Simulation summary

hybrid DFT (HSE06) gives TeSeO6 in R-3, #148 (uniaxially strained by +1.2% along [0001]) a calculated smallest direct gap of 2.546 eV.

HSE06+D3(BJ) gives PAt3 in R-3 (+1.5% biaxial strain in the (0001) plane) a calculated smallest direct gap of 2.161 eV.

hybrid DFT (HSE06) gives Sn3Ba8GeP8 in P1, #1 (-1.6% (001) biaxial strain) a calculated smallest direct gap of 0.858 eV.

hybrid DFT (HSE06) predicts that polar orthorhombic zirconium(IV) oxide (+3% shear deformation between [010] and [100]) has a calculated smallest direct gap of 5.697 eV, a hole mass (harmonic mean over directions) of 1.976 m_e, an energy relative to the unstrained cell of 3.944 meV/atom and a shear stress of 3.703 GPa. Experiment gives unstrained ZrO2 (monoclinic, P21/c) a smallest direct gap of 5.3 eV (electron energy loss spectroscopy).

hybrid DFT (HSE06) gives RbK2ScBr6 in R3 a calculated smallest direct gap of 4.957 eV.

PBEsol0 predicts that SnZn3Te4 in I-42m, #121 has a calculated smallest direct gap of 2.193 eV.

r²SCANh gives Ba4BiTaO8 in Cmmm a calculated smallest direct gap of 3.246 eV.

PBEsol0 gives ZnCd3Se2Te2 in R3m, #160 a calculated smallest direct gap of 1.681 eV.